When Mo$_{31}$PO$_{48}$ [R3, no. 146] is calculated with r²SCAN+U, the density is 6.52 g/cm³ and the energy above competing phases is 46 meV/atom.

When scandium indium aluminum nitride (Sc$_2$InAl$_3$N$_6$) [P3m1, no. 156] is calculated with optB86b-vdW (remark: doubtful: it includes the strain energy of another functional's geometry), the energy of formation is -1.3 eV per atom.

When K$_5$V$_{10}$O$_{27}$F [Pm, no. 6] is calculated with a fit to the RPA's screening (on r²SCAN's bands), the inverse range of the screening is 1.25 Å⁻¹.

When the Mo-Ni-Al compound MoNi$_9$Al$_2$ [P4/mmm, no. 123] is calculated with r2SCAN, the shear modulus is 104 GPa, the Young's modulus is 269 GPa, the Poisson ratio is 0.29, the density is 8.42 g/cm³, the hydrostatic bulk modulus is 219 GPa and the universal anisotropy index is 1.0.

We ran r2SCAN on the (20$\bar{2}$1) surface of hafnium gallium aluminum carbide (Hf$_4$GaAlC$_2$) [P$\bar{6}$m2, no. 187] and found that its surface energy is 2.1 J/m².

When PbMg6O8 [Fm-3m] is calculated with r2SCAN, the nearest neighbours (Pb–O) is 2.13 Å and the nearest neighbours (Mg–O) is 2.15 Å.

When potassium cobalt iridium selenide (KCoIrSe$_3$) [P2$_1$/m, no. 11] is calculated with r2SCAN, the energy above hull is 27 meV/atom, the cohesive energy is 4.01 eV/atom, the density is 6.37 g/cm³ and the formation energy with spin-orbit coupling is -0.623 eV/atom.

We ran r²SCAN + spin-orbit coupling on electron transport in beta-MoSi$_2$ (remark: The undoped crystal's own electrons and holes change the coefficient by 10 μV/K or more up to 10¹⁹ per cm³ at 300 K, up to 10²⁰ at 600 K and up to 10²⁰ at 900 K, and the second set's often at heavier doping and lower temperature too. Those values, of which some even have their sign reversed, hang on the gap, and on giving electrons and holes the same relaxation time. HSE06 gives these bands a gap of 0.54 eV) and found that its Seebeck coefficient at 900 K (doping 1e+18 per cm³) is 29 μV/K, its Seebeck coefficient at 900 K (doping 1e+19 per cm³) is 11 μV/K, its Seebeck coefficient at 900 K (doping 1e+20 per cm³) is -121 μV/K and its Seebeck coefficient at 900 K (doping 1e+21 per cm³) is -104 μV/K.

When the (0 0 1) surface of silver cadmium aluminum sulfide (AgCd$_2$AlS$_4$) [Cm, no. 8] is calculated with r2SCAN, the surface energy is 0.4 J/m².

When yttrium scandium zirconium nitride (YSc$_2$ZrN$_4$) [R3m, no. 160] is calculated with r2SCAN (remark: metallic, and in good metals electrons carry most of the heat), the bulk over shear modulus is 1.34, the longitudinal sound speed is 8.76 km/s, the transverse sound speed is 5.36 km/s, the mean sound speed is 5.92 km/s, the Debye temperature is 764 K and the minimum lattice thermal conductivity is 2.0 W/(m K).

When Rb2Ca2H4ClF [I4/mmm] is calculated with HSE06, the calculated smallest direct gap is 4.152 eV.

We ran r²SCAN+U+rVV10 on lithium thallium manganese chloride (Li$_3$Tl$_3$MnCl$_8$) [R$\bar{3}$m, no. 166] and found that its distance to the next valence band of its spin is 0.00 eV.

When Pm-3m KTaO3(110) on P63mc InN(11-20) is calculated with r²SCAN+rVV10, the work of separation is 1.27 J/m², the shortest distance across is 2.09 Å and the interface dipole is 0.316 eV.

We ran r²SCAN+U on barium iron oxide (Ba$_3$Fe$_2$O$_6$) [I4/mmm, no. 139] and found that its distance to the next valence band of its spin is 0.00 eV.

We ran r²SCAN+U on Cr$_2$(PO$_4$)I [P2$_1$/c, no. 14] (at 600 K) and found that its frequency below which heat is carried (50%) is 77 cm-1 and its frequency below which heat is carried (90%) is 298 cm-1.

When γ-FeO(OH) [Cmc2$_1$, no. 36] is calculated with r²SCAN+U+rVV10, the electrons per atom (filled shells, Fe 3d) is 5.6, the band centre from the valence band top (filled shells, Fe 3d) is -5.68 eV, the electrons per atom (filled shells, O 2p) is 5.2, the band centre from the valence band top (filled shells, O 2p) is -3.22 eV, the electrons per atom (filled shells, H 1s) is 0.3 and the band centre from the valence band top (filled shells, H 1s) is -6.51 eV.

We ran r²SCAN with HSE06 band edges on germanium-site arsenic in aluminum germanide (Al$_6$Ge$_5$) [R$\bar{3}$c, no. 167] (site 12c at 0 0 0.14) and found that its transition level above valence band (+1/0) is 0.82 eV and its transition level below conduction band (+1/0) is 0.00 eV.

We ran r²SCAN+rVV10 on ordered Rb$_{0.5}$K$_{0.5}$Cl [R$\bar{3}$m, no. 166] and found that its mean electron mass is 0.44 electron masses.

When PbCu$_3$TeO$_7$ [Pnma, no. 62] is calculated with r²SCAN+U, the volume is 12 Å³ per atom. In experiments on PbCu3TeO7 (Pnma), the volume is 12.23 Å³/atom (diffraction).

When ZnCdO2 [P-4m2] is calculated with PET-MAD-S 1.6 (machine-learned potential), the mean lattice thermal conductivity at 300 K is 20.40 W/(m K), the lattice thermal conductivity across the c axis at 300 K is 23.30 W/(m K), the lattice thermal conductivity along the c axis at 300 K is 14.61 W/(m K) and the mean lattice thermal conductivity at 300 K with a single isotope of each element is 21.77 W/(m K).

We ran r2SCAN on praseodymium nickel phosphide (Pr$_2$Ni$_{12}$P$_7$) [P$\bar{6}$, no. 174] and found that its mean Bader charge (Pr) is 1.54 e, its mean Bader charge (Ni) is 0.11 e and its mean Bader charge (P) is -0.63 e.

When ordered Hf$_{0.625}$Zr$_{0.375}$ [Pmm2, no. 25] is calculated with r2SCAN, the mean Bader basin volume (Hf) is 23.4 Å³ and the mean Bader basin volume (Zr) is 21.8 Å³.

When mobile holes (h⁺) in calcium silver tantalum oxide (Ca$_2$Ag$_3$TaO$_6$) [C2/m, no. 12] is calculated with HSE06 + spin-orbit coupling, the highest power factor over relaxation time (300 K) is 43 ×10¹⁰ W/(m K² s), the highest power factor over relaxation time (600 K) is 65 ×10¹⁰ W/(m K² s) and the highest power factor over relaxation time (900 K) is 73 ×10¹⁰ W/(m K² s).

When the (1 1 0) surface of fluorite CaF$_2$ (outermost layer half a plane of CaF$_2$, subsurface CaF$_2$) is calculated with r2SCAN, the surface energy is 0.7 J/m². Measurements on CaF2 (Fm-3m) find a surface energy of 0.45 J/m² (experimental).